Na2ZnGeSe4 (space group I-4); r²SCAN+rVV10 shifted to the HSE06 gap; calculated absorption edge offset above E_g: 0.11 eV; direct absorption edge (α = 10 μm⁻¹): 3.39 eV; α_direct at λ = 589 nm: 0.00 per μm; ideal solar cell efficiency for a 0.5 μm thick absorber with direct absorption only: 7.5 %
Pb3Zn5S8 (space group P3m1); PET-OMat-S (machine-learned potential); E_f: -0.60 eV atom⁻¹
TlAgF5 (space group Immm); DFT (r2SCAN); size of the spin moment per silver atom with spin-orbit interaction included: 0.50 μB
Ba2Eu3Cu2Mn2O12 (space group I4/mmm); r²SCAN+U; maximum integrated spin magnetization within an atomic sphere: 6.15 μB
BiRh2O5 (space group Pnma); DFT (r2SCAN); E_f: -1.07 eV atom⁻¹
body-centered cubic lanthanum metal; DFT (r2SCAN); V/N: 38.3 Å3/atom; vs observed: La (Fm-3m): volume = 37.30 Å³/atom (diffraction)
Ti2MoCo (space group P4/mmm); DFT (r2SCAN); 3d orbital population per Ti atom (occupied states): 2.9; DOS-weighted average of E − E_F over occupied Ti 3d states: -1.70 eV; 4d orbital population per Mo atom (occupied states): 5.6; DOS-weighted average of E − E_F over occupied Mo 4d states: -1.77 eV; 3d orbital population per Co atom (occupied states): 7.8; DOS-weighted average of E − E_F over occupied Co 3d states: -1.98 eV
HfSnS3Se (space group Imm2), (110) facet, d_slab = 10.4 Å; PET-OMAD-S (machine-learned potential); E_surf: 0.44 J m⁻²
InNb6Te3Se5 (space group P-6); DFT (r2SCAN); 5s orbital population per In atom (occupied states): 1.8; DOS-weighted average of E − E_F over occupied In 5s states: -4.46 eV; 5p orbital population per In atom (occupied states): 1.2; 4d orbital population per Nb atom (occupied states): 4.3; DOS-weighted average of E − E_F over occupied Nb 4d states: -2.57 eV; 5s orbital population per Te atom (occupied states): 1.7
alpha-oxovanadium(IV) sulfate; r²SCAN+U; modulus of elasticity in shear: 48 GPa; elastic modulus (E): 112 GPa
AgTcO4Br (space group C2/m); hybrid DFT (HSE06); calculated E_gap: 1.43 eV
Ru3CuAl4 (space group Pmmm); DFT (r2SCAN); zz component of the Cu electric-field-gradient tensor in its principal axis system: 5.03 ×10²¹ V/m²; η_Q(Cu): 0.20; Cu quadrupolar coupling constant C_Q (absolute value): 26.8 MHz; highest ν_NQR(Cu): 13.5 MHz
ZrN(100) on top of Ba2Nb5O9(001); r²SCAN+rVV10; separation work: 1.43 J m⁻²; shortest interfacial contact distance: 2.29 angstrom; contact potential difference V_CPD: -0.942 eV
AuAlS2 (space group P2/c); DFT (r2SCAN); effective hole mass along a direction tilted 5° from the normal to the a–b plane: 0.19 m₀; hole effective mass at 5° from the a axis: 0.70 m₀; effective mass of holes in the b direction: 1.0 m₀
Pt2NiSi (space group Fmmm); DFT (r2SCAN); calculated band gap with SOC: 0.00 eV
full-Heusler Ni2TiIn; MACE-MPA-0 (a learned potential that was trained on PBE), at its own relaxed structure and not DFT's; E_f: -0.34 eV atom⁻¹; vs observed: formation enthalpy = -114 kJ/mol (by high-temperature direct reaction calorimetry)